We ran SCAN on ScAuGe (F-43m) and found that its D_calc is 8.83 g/cm³.
We ran r2SCAN on Ag₂Cu₃CoSn₂ (#6) (at a pressure of 6 GPa) and found that its longest Ag bond length in the first coordination shell is 3.059 Å and its ΔV/V0 is -4.472 %.
When LaZnIn5 (P4/mmm) is calculated with r2SCAN, the theoretical Eg is 0.0 eV.
We ran r2SCAN+rVV10 on YMgInCl₆ (#163) and found that its ab-plane effective electron mass is 2.9 m_e and its me*[001] is 2.5 m_e.
When CuGa₃As₂Te₂ (#115) (at T = 600 K) is calculated with r2SCAN+rVV10, the median mean free path of heat carriers is 41 nm, the median group velocity of heat-carrying phonons is 2.1 km/s and the median relaxation time τ of the heat carriers is 21 ps.
We ran mTASK on GaAlAs₂ (#186) and found that its theoretical lowest direct bandgap is 1.052 eV.
We ran r2SCAN on Zr₂CuSb₃ (#115) and found that its cell volume per atom is 22 Å^3/atom. Experimentally, it has a volume of 22.51 Å³/atom (diffraction).
We ran r2SCAN on CaAgTiNbO₆ (#146) and found that its total magnetic moment per atom is 0.0 μB/atom.
We ran r2SCAN on V3Ru5 (Pbam) and found that its imaginary part of the interband dielectric function at 0.5 eV is 65, its imaginary part of the interband dielectric function at 0.75 eV is 50, its imaginary part of the interband dielectric function at 1 eV is 51, its imaginary part of the interband dielectric function at 1.25 eV is 51, its imaginary part of the interband dielectric function at 1.5 eV is 53 and its imaginary part of the interband dielectric function at 2 eV is 52.
When Ca₂Pd₃Ge₂ (#51) is calculated with r2SCAN, the imaginary part of the interband dielectric function at 3 eV is 7.0 and the imaginary part of the interband dielectric function at 5 eV is 5.4.
When Fe3ZnC (R-3m) is calculated with r2SCAN, the shear modulus G is 92.8 GPa, the modulus of elasticity is 234 GPa, the transverse contraction ratio is 0.26, the D_calc is 7.18 g/cm³, the K is 160 GPa and the universal anisotropy is 0.34.
We ran r2SCAN+rVV10 on RuAl₂(001) covered by MoO₃(100) and found that its interface separation energy is 1.17 J/m^2, its shortest nearest-neighbor distance across the interface is 1.80 Å and its interface dipole potential step ΔV is 1.86 eV.
When holes in CuCoPtS4 (Imma) is calculated with r2SCAN+SOC (remark: The undoped crystal's own electrons and holes change the coefficient by 10 μV/K or more up to 10¹⁹ per cm³ at 600 K and up to 10²⁰ at 900 K, and the second set's often at heavier doping and lower temperature too. Those values, of which some even have their sign reversed, hang on the gap, and on giving electrons and holes the same relaxation time. r2SCAN usually makes a gap too narrow. HSE06 gives these bands a gap of 1.16 eV), the S at carrier concentration 1e+18 cm⁻³ and T = 300 K is 660 uV/K, the S at carrier concentration 1e+19 cm⁻³ and T = 300 K is 462 uV/K, the S at carrier concentration 1e+20 cm⁻³ and T = 300 K is 276 uV/K and the S at carrier concentration 1e+21 cm⁻³ and T = 300 K is 139 uV/K.
We ran r2SCAN on CoInAs (#31) and found that its compression modulus is 97 GPa.
We ran Boltzmann equation in r2SCAN, with Pt's mass set to 73 on Zn₂Pt₂GeO₈ (#12) (temperature: 300, mass of: Pt, mass: 73.0) and found that its off-diagonal share of the phonon thermal conductivity at 300 K from r2SCAN Boltzmann transport with one atomic species assigned a different mass is 1.36 %, its r2SCAN BTE 4ph share of heat-carrying phonon scattering at T = 300 K with mass substitution on one element is 8.1 %, its phonon mean free path at 50% cumulative lattice thermal conductivity at 300 K (BTE, r2SCAN, one element's mass changed) is 154.0 nm, its κph,a (300 K, r2SCAN BTE, modified mass for one atomic species) is 29.96 W/m·K, its phonon thermal conductivity along the b axis at T = 300 K from r²SCAN Boltzmann transport calculations with the mass of one atomic species modified is 28.16 W/m·K and its lattice thermal conductivity along the c axis at 300 K (BTE, r2SCAN, one element's mass modified) is 16.54 W/m·K.
We ran r2SCAN+U on maricite-type AgMnVO₄ and found that its frequency of the highest phonon mode is 882 cm-1, its highest longitudinal-optic mode frequency at the Brillouin zone centre is 882 cm-1, its mean vibrational frequency is 324 cm-1, its Debye characteristic temperature from the first moment of the phonon spectrum is 622 K, its largest phonon DOS gap is 244 cm-1 and its vibrational energy at 0 K is 60.3 meV/atom.